## Cd4Te3O11(TeO3) (space group P-1)
r2SCAN results
bandgap (r2SCAN, SOC not included): 2.57 eV

## RuIrTaSe6 (space group P-31c)
r2SCAN+rVV10 results
atomic volume: 20 A^3/atom

## W5Al2C3 (space group R-3m), Mo substituting for W (site 3 of 3), 1 in 20
r2SCAN results
remark: doubtful: the cells may differ in a second way, such as a distortion that only some of them made, so their differences needn't come from the stated change
electronic density of states near the Fermi level (within about 0.4 eV): 0.569 states/eV per atom

## Y3Mg3RhPd2 (space group P-62m)
r2SCAN results
average net Bader charge per Y atom: 1.59 e
average net Bader charge per Mg atom: 1.36 e
average net Bader charge per Rh atom: -3.60 e
average net Bader charge per Pd atom: -2.61 e

## MgHg2Te3 (space group Cc), holes
HSE06 + spin-orbit coupling results
absolute Seebeck coefficient S(T = 300 K) at doping level N = 1e+18 cm⁻³: 464 μV/K
absolute Seebeck coefficient S(T = 300 K) at doping level N = 1e+19 cm⁻³: 270 μV/K
absolute Seebeck coefficient S(T = 300 K) at doping level N = 1e+20 cm⁻³: 106 μV/K
absolute Seebeck coefficient S(T = 300 K) at doping level N = 1e+21 cm⁻³: 33 μV/K

## Zn2SnSe4 (space group I-4), Se-on-Sn antisite defect
r2SCAN+rVV10 with HSE06 band edges results
unpaired-spin count for q = +1: 1
unpaired-spin count for q = 0: 0.00
unpaired-spin count for q = -1: 1

## TiVSe4 (space group P2/m)
HSE06 results
theoretical Eg: 0.0 eV

## Cd4Bi2O (space group I4/mmm), on the lattice of Ca4Bi2O
vdW-DF results
electronic density of states near the Fermi level (within about 0.2 eV): 0.440 states/eV per atom

## W3MoS2Se6 (space group Pmm2)
SCAN+rVV10 results
remark: doubtful: it includes the strain energy of another functional's geometry
enthalpy of formation: -0.6 eV per atom

## lithium cuprate (Li2CuO2) (space group Immm)
r2SCAN and HSE06 results
static εr: 7

## La2Pd3GaAl4 (space group P-4m2)
r2SCAN results
rigidity modulus: 24.7 GPa
Young's modulus E: 68.4 GPa
ν: 0.38
density: 6.46 g/cm³
B: 98.5 GPa
universal anisotropic index: 0.77

## chalcopyrite copper aluminum diselenide (space group I-42d)
PBEsol results
atomic volume: 21 A^3/atom
measured: volume = 21.54 Å³/atom (diffraction)